Calculated properties

Within DFT-r2SCAN, InCo2La5 [Immm, No. 71] is found to have a per-atom electron population of the occupied La(5d) states of 2.3, a centre of gravity of the occupied La 5d states with respect to the Fermi energy of -1.56 eV, a per-atom electron population of the occupied La(4f) states of 0.2, a centre of gravity of the occupied La 4f states with respect to the Fermi energy of -1.18 eV, a per-atom electron population of the occupied Co(3d) states of 8.0 and a centre of gravity of the occupied Co 3d states with respect to the Fermi energy of -1.55 eV. Within rVV10, C6H4F8N2O6 [P-1] (remark: doubtful) is found to have a m_h* (harmonic average over directions) of 8.966 m₀. Within DFT-r2SCAN, Pd9Rh3Ta4 [P-6m2, No. 187] is found to have a per-atom electron population of the occupied Ta(5d) states of 3.7, a centre of gravity of the occupied Ta 5d states with respect to the Fermi energy of -3.75 eV, a per-atom electron population of the occupied Rh(4d) states of 8.2, a centre of gravity of the occupied Rh 4d states with respect to the Fermi energy of -3.30 eV, a per-atom electron population of the occupied Pd(4d) states of 9.2 and a centre of gravity of the occupied Pd 4d states with respect to the Fermi energy of -3.95 eV. Within DFT-r2SCAN, VP4 [C2/c, No. 15] is found to have a K/μ of 1.34, a longitudinal sound velocity of 6.86 km/s, a transverse acoustic velocity of 4.19 km/s, an average acoustic velocity of 4.63 km/s, a Debye temperature θ_D of 541 K and a κ_ph,min of 1.3 W/(m K). Within DFT-r2SCAN, FeMn5 [Cmmm, No. 65] is found to have a 1D u_rms(Mn) at 298 K of 0.081 Å and a 1D u_rms(Fe) at 298 K of 0.075 Å. Within LAK, CuAl2-type NiTa2 is found to have a volume of 16.1 Å³ per atom. In experiments on NiTa2 (I4/mcm), the volume is 15.69 Å³/atom (diffraction). Rb2YPuSe4 [P2/m] was studied in r²SCAN+rVV10 shifted to the HSE06 gap, where its calculated E_onset − E_g equals 0.25 eV, its direct absorption onset at α = 10 μm⁻¹ equals 3.50 eV, its α_dir(589 nm) equals 0.093 per μm and its ideal solar conversion efficiency of a 0.5 micron thick PV cell without phonon-assisted absorption equals 15.0 %. Within DFT (LDA), AlAg2F5 [Immm, No. 71] is found to have a volume of 12.2 Å³ per atom. IrRh5Nb4 [P-1, No. 2] was studied in DFT-r2SCAN, where its formation energy from the elements equals -0.51 eV per atom. Within Eliashberg theory (on r²SCAN's linear response, with PBEsol's spin-orbit correction), SrLaZnTl [F-43m] (spin-orbit: if heavy) is found to have a r2SCAN-based isotropic Migdal–Eliashberg critical temperature corrected for spin-orbit interaction where applicable of 0.0 K, an anisotropic Eliashberg T_c (r2SCAN, with any spin-orbit correction) of 0.0 K, a r2SCAN electron-phonon coupling constant λ including any spin-orbit correction of 0.27, a logarithmic moment ω_log of the Eliashberg spectral function at the r2SCAN level, after any spin-orbit correction of 8.1 meV, a linear specific heat coefficient γ_el (r2SCAN, incl. any SOC correction) of 4.00 mJ/(mol K²) and a λ × mean-squared phonon energy of 23 meV². Within HSE06 + SOC, Ti2Y2O5Se2 [I4/mmm, No. 139] is found to have an intrinsic a-axis thermopower at 900 K of -110 μV K⁻¹ and a Seebeck coefficient along c at zero doping and T = 900 K of 951 μV K⁻¹. ZrMn6Ge6 [Immm] was studied in DFT-r2SCAN, where its formation energy from the elements equals -0.27 eV per atom.